{"formula": "MoRuHg", "sg": "I4mm", "xc": "PBEsol", "remark": "without LO-TO splitting", "highest zone-center phonon frequency [cm-1]": 248}
{"formula": "TiIrRhIn", "sg": "I4̄m2", "case": "-0.5% (001) biaxial strain", "xc": "HSE06", "remark": "without LO-TO splitting", "highest zone-center phonon frequency [cm-1]": 252}
{"formula": "C6H4N2Se", "sg": "P21/c", "case": "at 3 GPa", "xc": "PET-OMAD-S+D3(BJ) (machine-learned potential)", "remark": "without LO-TO splitting", "highest zone-center phonon frequency [cm-1]": 3122}
{"formula": "Y₃GaN", "sg": "Pm3̄m", "xc": "PBEsol", "remark": "without LO-TO splitting", "highest zone-center phonon frequency [cm-1]": 450}
{"formula": "Ga₇As₄Sb₃", "sg": "R3m", "case": "P = 4 GPa", "xc": "MACE-MPA-0 (machine-learned potential)", "remark": "without LO-TO splitting", "highest zone-center phonon frequency [cm-1]": 260}
{"formula": "Ba₄SbP", "sg": "P4/mmm", "xc": "LDA", "remark": "without LO-TO splitting", "highest zone-center phonon frequency [cm-1]": 229}
{"formula": "KMo₂O₂Cl₇", "sg": "C2/c", "xc": "r2SCAN+U+rVV10", "remark": "without LO-TO splitting", "highest zone-center phonon frequency [cm-1]": 1036}
{"formula": "Ba₄Cu", "sg": "Pm3̄m", "xc": "vdW-DF-C09", "remark": "without LO-TO splitting", "highest zone-center phonon frequency [cm-1]": 147}
{"formula": "Tl₂TiF₆", "sg": "P3̄m1", "xc": "r2SCAN", "remark": "without LO-TO splitting", "highest zone-center phonon frequency [cm-1]": 590}
{"formula": "Ba₃Al₂MoO₉", "sg": "P3̄m1", "case": "P = 4 GPa", "xc": "B3LYP+SOC", "remark": "without LO-TO splitting", "highest zone-center phonon frequency [cm-1]": 758}
{"formula": "LiZrRhPb", "sg": "F4̄3m", "xc": "PBEsol", "remark": "without LO-TO splitting", "highest zone-center phonon frequency [cm-1]": 370}
{"formula": "sodium peroxide (NaO)", "sg": "P6₃/mmc", "xc": "PBEsol", "remark": "without LO-TO splitting", "highest zone-center phonon frequency [cm-1]": 783, "measured": "NaO (P-62m): highest zone-centre phonon = 794 cm⁻¹ (powder, Raman)"}